Eu$_3$S$_4$ (I-43d) by r2SCAN -> states at the Fermi level per eV per atom of its element (Eu 5d) 0.12, states at the Fermi level per eV per atom of its element (Eu 4f) 2.84, states at the Fermi level per eV per atom of its element (S 3p) 0.35
C$_{18}$H$_{22}$Al$_2$O$_4$Se$_2$ (P-1), at p = 4 GPa by HSE06+D3 -> lattice constant a 6.914 Å, lattice constant b 7.449 Å, lattice constant c 9.060 Å, density 1.986 g/cm³, mean distance to the nearest neighbour 1.181 Å, shortest distance from Se to its first shell of neighbours 1.876 Å [experiment: C18H22Al2O4Se2 (P-1): a = 7.582, b = 7.859, c = 9.786 Å (single crystal, 163 K, single-crystal X-ray diffraction, on the paper's own axes)]
cubic Rb$_2$S by HSE06 -> calculated least direct gap 3.26 eV
C$_4$H$_3$ClO$_4$ (P2$_1$/c) by r²SCAN+rVV10 -> mean electron effective mass 8.80 electron masses
Cs$_4$SeS$_5$ (Cm) by r2SCAN -> lowest optical phonon at the zone centre (negative if imaginary) 30.32 cm⁻¹, mean electronic relative permittivity 3.667, long-wavelength refractive index (mean over directions) 1.915
Ba2EuSbO6 (Fm-3m) by r2SCAN -> quadrupole coupling size (Sb) 1.01 MHz, highest NQR line (Sb) 0.302 MHz, field gradient Vzz (O) 6.39 ×10²¹ V/m², field gradient's asymmetry (O) 0.05, quadrupole coupling size (O) 3.95 MHz, highest NQR line (O) 1.19 MHz
Y$_3$O$_3$Te (R-3) by r2SCAN -> nearest neighbours (Y–O) 2.27 Å, nearest neighbours (Y–Te) 3.12 Å
RbGeSbBr$_6$ (P312) by r²SCAN+rVV10 -> electrons per atom (filled shells, Rb 4p) 6.0, band centre from the valence band top (filled shells, Rb 4p) -9.71 eV, electrons per atom (filled shells, Ge 4s) 2.0, band centre from the valence band top (filled shells, Ge 4s) -5.74 eV, electrons per atom (filled shells, Ge 4p) 1.6, electrons per atom (filled shells, Sb 5s) 2.0